Computed values

At the vdW-DF3-opt2 level, hcp Tc (P63/mmc) shows an elastic constant C33 of 572 GPa, an elastic constant C44 of 133 GPa and an elastic constant C66 of 136 GPa.

At the GGA-PBEsol level, Ta3ZrO6 (R-3, #148) shows an elastic constant C33 of 232.2 GPa, an elastic constant C44 of 83.28 GPa, a highest zone-centre vibration of the computed cell of 764.0 cm⁻¹, a Poisson's ratio (Hill average) of 0.307, a longitudinal speed of sound in a polycrystal of 5.144 km/s and a transverse speed of sound in a polycrystal of 2.713 km/s.

According to GGA-PBEsol, Ba2ZnF6 (P-3m1) has an elastic constant C33 of 122.9 GPa, an elastic constant C44 of 36.59 GPa, a Poisson's ratio (Hill average) of 0.312, a longitudinal speed of sound in a polycrystal of 4.580 km/s, a transverse speed of sound in a polycrystal of 2.395 km/s and an elastic Debye temperature of 329.1 K.

At the vdW-DF3-opt2 level, smithsonite (ZnCO3) (R-3c, #167) shows an elastic constant C33 of 153 GPa, an elastic constant C44 of 43.3 GPa and an elastic constant C66 of 69.9 GPa.

At the r²SCAN level, Zn5RuSc (P4/mmm, #123) shows an elastic constant C33 of 120.9 GPa, an elastic constant C44 of 35.72 GPa, a Poisson's ratio (Hill average) of 0.357, a longitudinal speed of sound in a polycrystal of 4.445 km/s, a transverse speed of sound in a polycrystal of 2.093 km/s and an elastic Debye temperature of 274.9 K.

According to GGA-PBEsol, AuIr5 (P4/mmm, #123) has an elastic constant C33 of 454.3 GPa, an elastic constant C44 of 153.2 GPa, a Poisson's ratio (Hill average) of 0.293, a longitudinal speed of sound in a polycrystal of 4.933 km/s, a transverse speed of sound in a polycrystal of 2.670 km/s and an elastic Debye temperature of 363.5 K.

At the GGA-PBEsol level, In5As2Sb3 (R3m, #160) shows an elastic constant C33 of 87.07 GPa, an elastic constant C44 of 19.62 GPa, a Poisson's ratio (Hill average) of 0.298, a Vickers hardness (empirical estimate) of 3.291 GPa, a longitudinal speed of sound in a polycrystal of 3.665 km/s and a transverse speed of sound in a polycrystal of 1.964 km/s.

At the r²SCAN level, chalcopyrite GaAgS2 shows an elastic constant C33 of 79.2 GPa, an elastic constant C44 of 24.0 GPa and an elastic constant C66 of 33.0 GPa. Experimentally, it has a C33 of 75.1 GPa (chalcopyrite), a C44 of 24.1 GPa (chalcopyrite, Brillouin scattering) and a C66 of 30.8 GPa (chalcopyrite, Brillouin scattering).

At the B3LYP level, cubic spinel Ga2ZnO4 shows an elastic constant C33 of 256 GPa, an elastic constant C44 of 120 GPa and an elastic constant C66 of 120 GPa.

According to optB86b-vdW, sinoite (Si2ON2) has an elastic constant C33 of 310 GPa, an elastic constant C44 of 133 GPa and an elastic constant C66 of 71.2 GPa.

At the B3LYP level, rock-salt NaBr (Fm-3m) shows an elastic constant C33 of 36.4 GPa, an elastic constant C44 of 10.6 GPa and an elastic constant C66 of 10.6 GPa. Experimentally, it has a C44 of 9.98 GPa (cubic, single crystal, 300 K).

At the revPBE level, rock-salt AgBr (Fm-3m) shows an elastic constant C33 of 37.8 GPa, an elastic constant C44 of 7.6 GPa and an elastic constant C66 of 7.6 GPa. In experiments on AgBr (Fm-3m), the C44 is 7.65 GPa (195 K).